Formula	Symmetry	Case	Theory	Remark	Result	observed
triclinic Mg2V2O7	-	N-for-O substitution, Wyckoff position 2i (0.29, 0.58, 0.04), at the chemical potential limit that most favours the defect	r2SCAN with HSE06 band edges	further charges may be stable	formation energy at the VBM for charge state +1 1.84 eV; formation energy at the VBM for charge state 0 4.25 eV; formation energy at the VBM for charge state -1 6.13 eV	-
Al2Se3	Cc, #9	ε_biax = +2% in the (001) plane	HISS	-	volume 25.9 A^3/atom	unstrained Al2Se3 (Cc): volume = 24.63 Å³/atom (diffraction)
fibrous red P	P-1, #2	T = 600 K	r2SCAN+rVV10	-	v_median of heat carriers along the axis of largest κ 3.1 km s⁻¹; median heat-carrier lifetime in the most thermally conductive direction 4.6 ps	-
Sc6UO12	R-3	-	PBEsol+U	-	elastic modulus C33 282.4 GPa; elastic modulus C44 80.87 GPa; Poisson's ratio (Hill) 0.320; longitudinal wave velocity of the polycrystalline aggregate 7.028 km s⁻¹; speed of sound (shear waves, polycrystal) 3.613 km s⁻¹; θ_D from elastic constants 530.0 K	-
Sc2Pd4ZnIn	C2, #5	-	r2SCAN	-	formation energy per atom -0.84 eV per atom	-
Tl2WO4	P-3m1	electrons	r2SCAN with spin–orbit coupling	-	(PF/τ)_max (300 K) 18 ×10¹⁰ W/(m K² s); (PF/τ)_max (600 K) 25 ×10¹⁰ W/(m K² s); (PF/τ)_max (900 K) 29 ×10¹⁰ W/(m K² s)	-
(010)-oriented In2GaP2Sb surface	Imm2, #44	6.3 Å thick film	vdW-DF-C09	-	surface EA 4.27 eV	-
Na4CdU3N8	R-3m, #166	N vacancy, 18h position, fractional coordinates 0.15, 0.85, 0.1	r2SCAN with HSE06 band edges	-	(+3/+2) thermodynamic transition level above the valence band edge 0.38 eV; (+3/+2) thermodynamic transition level below the conduction band edge 1.89 eV; (+2/+1) thermodynamic transition level above the valence band edge 1.03 eV; (+2/+1) thermodynamic transition level below the conduction band edge 1.25 eV; (+1/0) thermodynamic transition level above the valence band edge 1.27 eV; donor ionization energy (+1/0) 1.00 eV	-
ZrTa3Si3GeTe4	Cm, #8	-	HSE06+D3(BJ)	-	calculated bandgap energy 0.00 eV	-
RbMn3AlO8	Cm, #8	-	r2SCAN+U	-	net magnetic moment μ 0.00 μB/atom	-
AgCd2GaS4	I-42m, #121	Mg-for-Ga substitution	r2SCAN with HSE06 band edges	further charges may be stable	acceptor ionization energy (0/-1) 0.20 eV; (0/-1) thermodynamic transition level below the conduction band edge 1.90 eV	-
SrCuAs	P6_3/mmc, #194	-	r2SCAN with spin–orbit coupling	The undoped crystal's own electrons and holes change the coefficient by 10 μV/K or more up to 10¹⁹ per cm³ at 300 K, up to 10¹⁹ at 600 K and up to 10²⁰ at 900 K, and the second set's often at heavier doping and lower temperature too. Those values hang on the gap, and on giving electrons and holes the same relaxation time. r2SCAN usually makes a gap too narrow. HSE06 gives these bands a gap of 0.49 eV	equilibrium electron-hole pair density of the undoped crystal at room temperature 3.6e+18 cm⁻³; equilibrium electron-hole pair density of the undoped crystal at 600 K 2.2e+19 cm⁻³; equilibrium electron-hole pair density of the undoped crystal at 900 K 5.7e+19 cm⁻³	-